First-principles data

HfZrBi (I4mm) / r²SCAN / volume 23.2 Å³/atom
TaPt₃Se₈ (C2/m), pressurized to 4 GPa / r2SCAN+D3(BJ) / volume 20.2 Å³/atom
V16Cd8C11 (R-3m) / r²SCAN / volume 12.3 Å³/atom
Cm4Rh3Cu (Pmm2) / r²SCAN / volume 21.8 Å³/atom
Co₂NiPt₈ (C2/m) / r²SCAN / volume 14.3 Å³/atom
Li₁₂Mn₂O₉ (P1) / r2SCAN+U / volume 9.7 Å³/atom
CuReO₄ (I4₁cd) / r2SCAN+D3(BJ) / volume 14.6 Å³/atom
BiS₂ (C2/m) / GGA-PBEsol / volume 23.2 Å³/atom
BaZn2GeSi (I4mm) / SevenNet-0 (machine-learned potential) / volume 21.7 Å³/atom
Cu2CdSiS2Te2 (Fmm2) / r²SCAN / volume 23.3 Å³/atom
Y2PdGa6 (Fm-3m) / r²SCAN / volume 18.6 Å³/atom
B2 LaIn / r²SCAN / volume 31.0 Å³/atom
Ti₄ZrV₃Ge₄ (I4̄2m) / HSE12s+SOC / volume 15.7 Å³/atom
MgRuRhSi (F-43m) / r²SCAN / volume 13.1 Å³/atom
CaBi₂O₆ (Pnma) / r²SCAN / volume 13.9 Å³/atom
Ta₁₁Mn (Cmmm) / MACE-MPA-0 (machine-learned potential) / volume 17.6 Å³/atom
SrCaIr₃Rh (R3̄m), R3̄m-type order, 75% pairs of dissimilar atoms / GGA-PBEsol / volume 18.0 Å³/atom
Ba₃SiS₅ (I4/mcm) / r2SCAN+D3(BJ) / volume 26.5 Å³/atom [measured: Ba3SiS5 (Pnma): volume 27.44 Å³/atom (diffraction)]
CuPt-ordered In₀.₅Al₀.₅P (R3m), -2% (0001) biaxial strain / GFN1-xTB (tight binding) / volume 23.2 Å³/atom
HgV₄Cl₈ (C2/m) / r2SCAN+U / volume 23.0 Å³/atom
BaLaSe2F (P4/nmm) / HSE06 / volume 28.5 Å³/atom
RbLaMnWO6 (P21) / r2SCAN+U / volume 13.3 Å³/atom
PtNiCu2 (P4/mmm) / LDA / volume 11.8 Å³/atom
Ti₂Pd₂InSb (Ama2), pressurized to 2.5 GPa / GGA-PBEsol / volume 18.9 Å³/atom